Computed values

r²SCAN gives Zn2PdMg3Y3 (P-62m) a magnitude of e²qQ/h at the Zn site of 2.43 MHz and a maximum zinc nuclear quadrupole resonance (NQR) frequency of 0.730 MHz. r²SCAN+U gives CoGa2TiO6 (R3) a Co phonon band center of 215 1/cm, a Ga phonon band center of 221 1/cm, a Ti phonon band center of 323 1/cm and an O phonon band center of 457 1/cm. r²SCAN predicts that GaMgPt2 (P4/mmm) (in the unit cell of Pt2AgGa) has a resistivity–mean free path product in the basal plane of 14.22 10⁻¹⁶ Ω m² and an out-of-plane (c-axis) ρλ product of 11.79 10⁻¹⁶ Ω m². r²SCAN+U predicts that K4NaNp3O8 (R-3m) has a K 3p PDOS per atom integrated over occupied states of 5.9, a normalized first moment of the occupied K 3p projected density of states about EF of -15.60 eV, a Np 6d PDOS per atom integrated over occupied states of 1.4, a normalized first moment of the occupied Np 6d projected density of states about EF of -5.10 eV, a Np 5f PDOS per atom integrated over occupied states of 3.9 and a normalized first moment of the occupied Np 5f projected density of states about EF of -2.01 eV. rev-vdW-DF2 gives VOCl2 (C2/m) (on the lattice of NbOCl2) a net magnetic moment μ of 0.25 μ_B/atom. r²SCAN+U gives BiMnSnO6 (Pc) a D(EF) of 0.012 per eV per atom. r²SCAN predicts that Y2AsS (R-3m) has a ħω_p of 4.99 eV, a root-mean-square Fermi velocity of 8.54 ×10⁵ m/s, a product of resistivity and mean free path of 17.3 ×10⁻¹⁶ Ω m², a plasma frequency along the direction where it is lowest of 4.82 eV, a plasma frequency along the direction where it is highest of 5.30 eV and a ρλ along the most favorable axis of 15.7 ×10⁻¹⁶ Ω m². r²SCAN+rVV10 predicts that amorphous Si56B22P22 oxide (remark: a learned potential made the glass) has a material density of 2.202 g/cm3, a Young's modulus of elasticity of 51.171 GPa, an avg. CN of cations of 3.832, a bond length (mean) of 1.558 angstrom and a formation energy relative to the pure elements of -2.701 eV per atom. PET-OMat-S (machine-learned potential) gives NbLa2KO6 (C2/m) (remark: without LO-TO splitting) a highest optical phonon frequency at Γ of 762 1/cm. r²SCAN+U predicts that Mo3TiSr4O12 (P2/m) has a maximum spin moment within an atomic sphere of 1.04 μB. r²SCAN+U gives VCrF6 (R-3) a vib. free energy (50 K) of 60 meV atom⁻¹, a vib. free energy (100 K) of 59 meV atom⁻¹, a vib. free energy (200 K) of 50 meV atom⁻¹, a vib. free energy (298 K) of 33 meV atom⁻¹, a vib. free energy (600 K) of -56 meV atom⁻¹ and a vib. free energy (1000 K) of -231 meV atom⁻¹. r²SCAN+rVV10 predicts that Pm-3m LaZn(100) on I-42d CdSnP2(100) (remark: this method failed a lab check: work of separation) has an interfacial work of separation of 2.36 J m⁻². PET-MAD-S 1.6+D3(BJ) (machine-learned potential) predicts that Hg3Ga3Te2SeI3 (P31m) has a formation energy per atom of -0.49 eV per atom. r²SCAN+U gives UTl2Br4F2 (C2/m) an effective hole mass parallel to b of 4.1 m_0, an effective mass of holes in a direction inclined at 31° to [101] of 12 m_0 and an effective mass of holes in a direction inclined at 8° to [10−1] of 20 m_0. PBEsol+DMFT at 600 K with a fixed double counting gives Fe4Pt (I4/m) a smaller of the magnetic-ion shares of the valence and conduction band edge states in DMFT, taken as 0 when no gap exists or a wide band sets it of 0.00 % and a mean long-time local moment on iron in dynamical mean-field theory of 2.24 μB. r²SCAN predicts that Ni3Pr2Ge5 (Ibam) has a D(EF) of 0.30 per eV per atom. r²SCAN predicts that ScRaNaSi2O7 (P21/m) has an average volume per atom of 13.7 Å³/atom. PBEsol predicts that WO3 (Pbcm) (under uniaxial strain of -1.5% in the [100] direction) has an average volume per atom of 13.8 Å³/atom. When unstrained WO3 (P21/c) is measured, the volume is 13.24 Å³/atom (diffraction). r²SCAN+rVV10 gives BiTaO4(100)/Li3PO4(100) an interfacial work of separation of 0.75 J m⁻², a shortest interatomic distance across the interface of 1.84 angstrom and a dipole potential step across the interface of 0.62 eV. HSE06 predicts that PtPbSe (P213) has a calculated energy band gap of 0.15 eV. HSE06 gives MoBaTl2Cl8 (P2/m) a calculated energy band gap of 1.15 eV. r²SCAN predicts that Pd6IrMn (Fm-3m) has a logarithmic derivative of the magnetic moment with respect to volume of 0.40 and a bulk modulus (K) of 195 GPa. r²SCAN gives PbBiO5P (P-1) a ⟨V_Bader⟩(Pb) of 21.1 Å^3, a ⟨V_Bader⟩(Bi) of 20.8 Å^3, a ⟨V_Bader⟩(P) of 2.8 Å^3 and a ⟨V_Bader⟩(O) of 15.5 Å^3. HSE06+SOC gives Ba2ZnZrS5 (Cmc21) a ratio of a-axis electrical conductivity to relaxation time at 900 K without doping of 0.00028 ×10¹⁸ per Ω m s, an undoped electrical conductivity over relaxation time along the b axis at 900 K of 2.3e-05 ×10¹⁸ per Ω m s and an undoped conductivity σ along lattice vector c divided by scattering time τ at 900 K of 9.2e-05 ×10¹⁸ per Ω m s. HISS predicts that Pd3V (Pm-3m) (under uniaxial strain of +0.75% in the [111] direction) (remark: not the ground state; doubtful) has an average volume per atom of 15.5 Å³/atom. When unstrained Pd3V (I4/mmm) is measured, the volume is 14.34 Å³/atom (diffraction). r²SCAN gives Pd2YbGe2 (I4/mmm) an imaginary part of the interband dielectric function at 0.5 eV of 81, an imaginary part of the interband dielectric function at 0.75 eV of 50, an imaginary part of the interband dielectric function at 1 eV of 39, an imaginary part of the interband dielectric function at 1.25 eV of 19, an imaginary part of the interband dielectric function at 1.5 eV of 15 and an imaginary part of the interband dielectric function at 2 eV of 9.8. r²SCAN+rVV10 with HSE06 band edges predicts that F-43m GaSb(110) on Pm-3m Mg3NF3(100) has a VBM of GaSb relative to Mg3NF3 of 2.61 eV and a CBM of GaSb relative to Mg3NF3 of -2.25 eV. r²SCAN+U gives MoSr2Na3O6 (C2/m) a mean combined spin moment of each Mo atom and the polarization it induces of 1 μB. r²SCAN gives Ni2Ge (Pnma) (spin-orbit: if heavy) an electrical resistivity of a square nanowire 8 nm wide at room temperature (r2SCAN, with any SOC correction) of 33.3 μΩ-cm. r²SCAN with HSE06 band edges predicts that silicon incorporated on the aluminum sublattice (SiAl) in ordered Ga0.75Al0.25N (Pm) (under the most favorable growth conditions for the defect) has a formation energy for EF in the middle of the band gap of -0.36 eV. r²SCAN predicts that HfBaGe2O7 (C2) (remark: signs depend on the cell's orientation) has a piezoelectric matrix element d14 (strain-charge form) of -3.0 pC/N, a piezoelectric matrix element d16 (strain-charge form) of 12.8 pC/N, a piezoelectric matrix element d21 (strain-charge form) of 0.3 pC/N, a piezoelectric matrix element d22 (strain-charge form) of -3.8 pC/N, a piezoelectric matrix element d23 (strain-charge form) of -0.1 pC/N and a piezoelectric matrix element d25 (strain-charge form) of 2.3 pC/N. r²SCAN+SOC predicts that a neutral C vacancy (next to 1 Ge and 3 Si) in Ge5Si5C2 (P1) (24-atom cell, from the pure elements) (remark: doubtful: it includes the strain energy of another functional's geometry) has an energy of formation of -0.53 eV.